Ti3Mn2S8 (C2/m, monoclinic); r²SCAN; energy above the hull (EAH) 39 meV per atom; cohesive energy (E_coh) 4.74 eV per atom; D_calc 3.42 g/cm^3
Mo6WNb3 (P21/m, monoclinic); r²SCAN; DOS(E_F) (with SOC) 0.43 per eV per atom
W3Mo (Cmmm); r²SCAN; imaginary part of the dielectric constant due to interband transitions at 3 eV 23; imaginary part of the dielectric constant due to interband transitions at 5 eV 23
breyite (calcium metasilicate), vacancy on the Ca sublattice (VCa), site 2i at 0.41 0.77 0.35; r²SCAN with HSE06 band edges; zero-phonon line energy E_ZPL for capture of an electron by the defect with charge -1 4.20 eV; Franck–Condon shift for electron capture at charge -1 1.36 eV; mean phonon energy ħω for electron capture at q = -1 82 meV; S (Huang–Rhys, lower bound) for e⁻ capture at q = -1 16.7; classical electron capture barrier ΔE_b (initial charge -1) 1.48 eV; peak photon energy emitted if electron capture by the -1 charge state is radiative 2.84 eV
Ca3Bi2O (Pbam); r²SCAN+rVV10; bulk modulus 41 GPa
CdMg2Se3 (Cc, monoclinic), 3d5/2 core orbital of cadmium; HSE; binding energy relative to the valence band maximum 401.39 eV
PuNiCsS3 (Cmcm, orthorhombic); r²SCAN+rVV10; calculated energy gap 0.07 eV
BiCaSe2F (P4/nmm, tetragonal); r²SCAN shifted to the HSE06 gap+SOC; ordinary index n_o at 589 nm (E ⊥ c) 2.41; refractive index n_c at 589 nm 3.17
PdHg2Rb2Cl8 (C2/m, monoclinic); r²SCAN+SOC (remark: The holes are so heavy that they may hop rather than move in bands, which the calculation assumes); intrinsic S(900 K) along the σ_max axis -1089 μV K⁻¹
GaCo6Mn5 (Cmmm, orthorhombic); r²SCAN; shear modulus 121 GPa; tensile modulus 302 GPa; Poisson's ratio 0.25; D_calc 8.45 g/cm^3; hydrostatic bulk modulus 202 GPa; universal anisotropy index A^U 0.61
hcp Ar (P63/mmc); HSE06+D3 (remark: doubtful: two programs disagree under rVV10); mean nearest-neighbour distance 3.915 Å; lattice parameter along the a axis 3.917 Å; unit cell dimension c 6.391 Å; minimum pair distance r_min around Ar sites 3.915 Å; vs expt.: a = 3.76, c = 6.141 Å (hcp, below -189.40 C)
SnIn2Pt3 (Cmcm, orthorhombic); r²SCAN; V/N 20.3 Å3/atom
C2H6N4NaO4P (C2/c, monoclinic); r²SCAN+rVV10; ΔE_f -0.98 eV per atom
SnAgSbS4 (Imma, orthorhombic), negative charge carriers (e⁻); r²SCAN+SOC (remark: The undoped crystal's own electrons and holes change the coefficient by 10 μV/K or more up to 10¹⁹ per cm³ at 300 K, up to 10²⁰ at 600 K and up to 10²⁰ at 900 K, and the second set's often at heavier doping and lower temperature too. Those values hang on the gap, and on giving electrons and holes the same relaxation time. r2SCAN usually makes a gap too narrow. HSE06 gives these bands a gap of 0.43 eV); thermoelectric power at 600 K and a carrier density of 1e+18 cm⁻³ -62 μV K⁻¹; thermoelectric power at 600 K and a carrier density of 1e+19 cm⁻³ -76 μV K⁻¹; thermoelectric power at 600 K and a carrier density of 1e+20 cm⁻³ -119 μV K⁻¹
Ir4Cu2B3 (Amm2); r²SCAN; 5d-projected local density of states at the Fermi level per eV per iridium atom 0.40; 3d-projected local density of states at the Fermi level per eV per copper atom 0.13; 2p-projected local density of states at the Fermi level per eV per boron atom 0.099
MnBa2Se3 (Cmcm, orthorhombic); HSE; calculated energy gap 2.51 eV
amorphous HfSiO4, interstitial Al, mean over sites; HSE (remark: this method missed its lab check; a learned potential made the glass); vertical (Franck–Condon) +2 → +3 transition level above the VBM 1.56 eV; vertical defect level below E_c, charge state +2 to +3 4.37 eV; vertical (Franck–Condon) +1 → +2 transition level above the VBM 0.95 eV; vertical defect level below E_c, charge state +1 to +2 4.99 eV
G-phase Ni16Ti6Ge7; r²SCAN; N(E_F) 0.59 per eV per atom
Mn3Ca4SbO12 (P-1, triclinic); r²SCAN+U; single-crystal elastic constant C45 0.8 GPa; single-crystal elastic constant C46 -4.4 GPa; single-crystal elastic constant C56 6.4 GPa
glassy Si0.53La0.3Hf0.17O1.85; r²SCAN+rVV10 (remark: a learned potential made the glass); mean Z*_Hf 4.55 e; mean Z*_La 4.01 e; mean Z*_O -2.00 e; mean Z*_Si 3.26 e
CaZnSiO4·H2O (Cc); r²SCAN; largest linear electro-optic coefficient 1.42 pm/V; maximum n³r 6.83 pm/V; maximum electro-optic figure of merit n³r/ε (ε along the field) 0.93 pm/V
Ag2Rb2SeTe (P-6m2, hexagonal), -3% biaxial strain in the (10-10) plane, other dimensions held; GGA-PBEsol; energy relative to the unstrained structure 12.27 meV per atom; average in-plane stress (tensile positive) -2.246 GPa
TaMnCoIr (Pmmm); r²SCAN+SOC; orbital magnetic moment of cobalt with spins along c 0.088 μ_B
Zn2TeSe (R3m); the study of doping limits (r²SCAN+rVV10, against HSE06's band edges); n-type doping limit below the CBM -0.16 eV; p-type dopability limit above the valence band edge -0.70 eV; larger of the n-type and p-type doping limits -0.16 eV
InP4N7 (Pmn21), holes; HSE06+SOC; thermoelectric power at 600 K and a carrier density of 1e+18 cm⁻³ 736 μV K⁻¹; thermoelectric power at 600 K and a carrier density of 1e+19 cm⁻³ 537 μV K⁻¹; thermoelectric power at 600 K and a carrier density of 1e+20 cm⁻³ 340 μV K⁻¹; thermoelectric power at 600 K and a carrier density of 1e+21 cm⁻³ 152 μV K⁻¹
Ag2BaGeTe3S (P1, triclinic), p-type carriers; HSE06+SOC; thermoelectric power at 600 K and a carrier density of 1e+18 cm⁻³ 496 μV K⁻¹; thermoelectric power at 600 K and a carrier density of 1e+19 cm⁻³ 304 μV K⁻¹; thermoelectric power at 600 K and a carrier density of 1e+20 cm⁻³ 130 μV K⁻¹; thermoelectric power at 600 K and a carrier density of 1e+21 cm⁻³ 47 μV K⁻¹
Ag on AlP(110); r²SCAN; interfacial energy σ 1.07 J/m^2
Mg2Ga5 (C2/m); r²SCAN; shortest Ga–Ga bond length 2.84 Å; nearest-neighbour Mg–Ga distance 2.88 Å
CuSrSb (P63/mmc, hexagonal), vacancy on the Cu sublattice (VCu); r²SCAN+rVV10 with HSE06 band edges (remark: Its formation energy is below zero at every Fermi level, so either the crystal takes up this defect in bulk, or a competing phase that would limit it isn't listed); acceptor ionization energy (0/-) 0.01 eV; (0/-) level's depth below the conduction band minimum 0.40 eV
LaRh2As2 (P4/nmm); r²SCAN (remark: metallic, and in good metals electrons carry most of the heat); bulk-to-shear modulus ratio 2.74; longitudinal speed of sound 4.89 km/s; shear wave velocity 2.42 km/s; average sound velocity 2.72 km/s; T_Debye 305 K; minimum lattice contribution to the thermal conductivity 0.77 W m⁻¹ K⁻¹; vs expt.: Debye temperature = 300 K (tetragonal CaBe2Ge2-type, single crystal, calorimetric, relaxation calorimetry)
BaTlNaO3 (C2/c, monoclinic); r²SCAN; V/N 16.3 Å3/atom
SbAs2 (C2/m, monoclinic); r²SCAN+rVV10; 5s-projected local density of states at the Fermi level per eV per antimony atom 0.012; 5p-projected local density of states at the Fermi level per eV per antimony atom 0.052; 4s-projected local density of states at the Fermi level per eV per arsenic atom 0.013; 4p-projected local density of states at the Fermi level per eV per arsenic atom 0.053